DFT results

Calculations on KB2H7 in C2 with r²SCAN yield a volume of 11.4 Å³ per atom.
Calculations on vacancy-ordered double perovskite Cs2HfBr6 in Fm-3m with r2SCAN+rVV10 yield a volume of 34.7 Å³ per atom.
With PET-OMAD-S (machine-learned potential), we obtain for full-Heusler VFe2Al a volume of 11.2 Å³ per atom.
Calculations on Li2MnO2F in Cc ((001) in-plane biaxial strain of +1%) with GGA-PBEsol yield a volume of 8.9 Å³ per atom.
Calculations on La3TiAu2Bi3 in P63/mcm with r2SCAN+rVV10 yield a volume of 27.2 Å³ per atom.
With GGA-PBEsol, we obtain for potassium tetrabromopalladate(II) in P4/mmm a volume of 33.1 Å³ per atom. As measured, it has a volume of 33.79 Å³/atom (diffraction).
With r²SCAN, we obtain for CaZrTeO6 in Pc a volume of 13.2 Å³ per atom.
With r²SCAN, we obtain for Li2CaRh4Ge2 in I4/mmm a volume of 15.4 Å³ per atom.
Calculations on manganese chromate in P21/c with HSE yield a volume of 9.2 Å³ per atom. Experiment gives MnCrO4 (Cmcm) a volume of 12.84 Å³/atom (298 K, diffraction).
With PET-OMAD-S (machine-learned potential), we obtain for InAl2P2As in I-4m2 a volume of 22.8 Å³ per atom.
Calculations on TaCoSi in Pnma with r²SCAN yield a volume of 13.0 Å³ per atom.
Calculations on MgMn6Ge6 in P6/mmm with r²SCAN yield a volume of 14.3 Å³ per atom.